First-principles data

With HSE06, we obtain for Ge4RuP4 (space group P1) an atomic volume of 18.0 Å3/atom. With r²SCAN, we obtain for Al3Pt4La2 (space group Cmce) an atomic volume of 19.1 Å3/atom. With r²SCAN, we obtain for Y4Ag3In2 (space group C2/m) an atomic volume of 24.4 Å3/atom. Calculations on Eu2ZnSi2O7 (space group P-421m) with r²SCAN yield an atomic volume of 13.7 Å3/atom. With r²SCAN, we obtain for In5Rh6La (space group Cmmm) an atomic volume of 17.5 Å3/atom. Calculations on Zn2CdS2Se (space group P3m1) with PET-MAD-S 1.6 (machine-learned potential) yield an atomic volume of 22.5 Å3/atom. Calculations on Sn2ZnCdSb4 (space group P3m1) with r2SCAN+rVV10 yield an atomic volume of 27.1 Å3/atom. With PBEsol, we obtain for potassium manganese chloride (space group Pm-3m) ((111)-plane biaxial strain: -3%) an atomic volume of 23.1 Å3/atom. With PET-MAD-S 1.6 (machine-learned potential), we obtain for Ag2RaSiSe4 (space group I222) (remark: doubtful: it relaxed to a cell whose proportions differ from the given one's by over 8%) an atomic volume of 27.7 Å3/atom. Calculations on PdLa2Si3 (space group Pmm2) with PET-MAD-S 1.6 (machine-learned potential) yield an atomic volume of 22.0 Å3/atom. With r2SCAN+U, we obtain for Li7Fe5O12 (space group C2) an atomic volume of 8.7 Å3/atom. Calculations on In2Al3As3P2 (space group R3m) (-0.5% biaxial strain in the (0001) plane) with GFN1-xTB (tight binding) yield an atomic volume of 23.1 Å3/atom. In experiments on WP (Pnma), the volume is 14.39 Å³/atom (diffraction). With PBEsol, we obtain for tungsten phosphide (space group P63/mmc) an atomic volume of 17.4 Å3/atom. Calculations on Pb4CdSTe4 (space group R-3m) (at 8 GPa) with SG4 yield an atomic volume of 26.7 Å3/atom. Calculations on Ga3SeS2 (space group Cm) (non-spin-polarized) with r²SCAN yield an atomic volume of 23.7 Å3/atom. In the lab, unstrained BiNbO4 (P-1) shows a volume of 13.55 Å³/atom (diffraction). With HSE06, we obtain for BiNbO4 (space group Cmc21) (-1.5% biaxial strain in the (001) plane) an atomic volume of 13.7 Å3/atom. Calculations on InGa3As2SbP (space group Pm) with AM05 yield an atomic volume of 25.5 Å3/atom. Calculations on CuTi2ZrN (space group P4/mmm) with r2SCAN+SOC yield an atomic volume of 14.6 Å3/atom. With r²SCAN, we obtain for Rb2Na2IrO4 (space group P21/c) an atomic volume of 16.9 Å3/atom. Calculations on ZnCu2GeS3Te (space group Cm) with LDA yield an atomic volume of 19.6 Å3/atom. Calculations on LuY (space group P-3m1) (2:2 superlattice) with r²SCAN yield an atomic volume of 31.2 Å3/atom. Calculations on Sr4O3 (space group R-3m) with r2SCAN+rVV10 yield an atomic volume of 21.0 Å3/atom. With r²SCAN, we obtain for Mn4CrTa5 (space group P4/mmm) an atomic volume of 14.3 Å3/atom. Calculations on SrGeNb2O8 (space group C2/m) with N12 yield an atomic volume of 15.0 Å3/atom. With r²SCAN, we obtain for Zn2La4N (space group C2/m) an atomic volume of 26.1 Å3/atom. With r²SCAN, we obtain for ReFr5O6 (space group C2/m) an atomic volume of 23.5 Å3/atom. Calculations on SnGe4Se4Te (space group R3m) with r2SCAN+rVV10 yield an atomic volume of 24.6 Å3/atom. With r²SCAN, we obtain for Sn5SrBa4O15 (space group P4/mmm) an atomic volume of 14.0 Å3/atom. With r²SCAN, we obtain for PtRhGe4 (space group C2/c) an atomic volume of 17.8 Å3/atom. Calculations on AlInCu2Se3S (space group P1) with LDA yield an atomic volume of 21.3 Å3/atom. Experimentally, LaSe (Fm-3m) has a volume of 27.60 Å³/atom (diffraction). Calculations on rock salt lanthanum monoselenide (space group Fm-3m) with LDA yield an atomic volume of 26.7 Å3/atom. With PBEsol, we obtain for Mg5STe4 (space group Imm2) an atomic volume of 30.8 Å3/atom.